Experimental results

- CuFeO2 (R-3m, hexagonal axes, Z = 3, powder): conventional cell volume (experimental) 137.4 Å³, or 11.45 Å³ per atom
- SbH9C3SCl4 (C2/c, Z = 8, 293 K, diffraction): conventional cell volume (experimental) 2155 Å³, or 14.96 Å³ per atom
- Ba3Al2F12 (Pnnm, 68 atoms per cell, diffraction): conventional cell volume (experimental) 960.4 Å³, or 14.12 Å³ per atom
- BaAgBi (P63/mmc, 6 atoms per cell, 293 K, diffraction): conventional cell volume (experimental) 193 Å³, or 32.17 Å³ per atom
- Cr5Ge3 (tetragonal, I4/mcm, 32 atoms per cell): conventional cell volume (experimental) 423.3 Å³, or 13.23 Å³ per atom
- HC2N3 (Cmc21, 24 atoms per cell, electron diffraction): conventional cell volume (experimental) 134.7 Å³, or 5.61 Å³ per atom
- LaMg3 (Fm-3m, Z = 4, diffraction): conventional cell volume (experimental) 420.7 Å³, or 26.29 Å³ per atom
- Li5SbO5 (C2/m, Z = 2, diffraction): conventional cell volume (experimental) 212.1 Å³, or 9.64 Å³ per atom
- EuGa2 (AlB2 type, P6/mmm, Z = 1): conventional cell volume (experimental) 73.9 Å³, or 24.63 Å³ per atom
- YbH7C2P2O8 (P-1, Z = 2, 173 K, diffraction): conventional cell volume (experimental) 415.5 Å³, or 10.39 Å³ per atom
- Eu5Bi3 (P63/mcm, Z = 2, diffraction structure determination): conventional cell volume (experimental) 579.2 Å³, or 36.20 Å³ per atom
- LaAlGe (LaPtSi-type tetragonal, I41md, Z = 4, single crystal, 250 K, single-crystal x-ray diffraction): conventional cell volume (experimental) 278.1 Å³, or 23.18 Å³ per atom
- FeZrCl6 (P-31c, Z = 2): conventional cell volume (experimental) 403.1 Å³, or 25.20 Å³ per atom
- Ta5Ga3 (I4/mcm, Z = 4, single crystal, 293 K, single-crystal X-ray diffraction): conventional cell volume (experimental) 533.9 Å³, or 16.69 Å³ per atom
- TaSe2 (4H(c), P63mc, 12 atoms per cell): conventional cell volume (experimental) 261 Å³, or 21.75 Å³ per atom
- EuSbAu (P63/mmc, Z = 2, diffraction): conventional cell volume (experimental) 160.2 Å³, or 26.70 Å³ per atom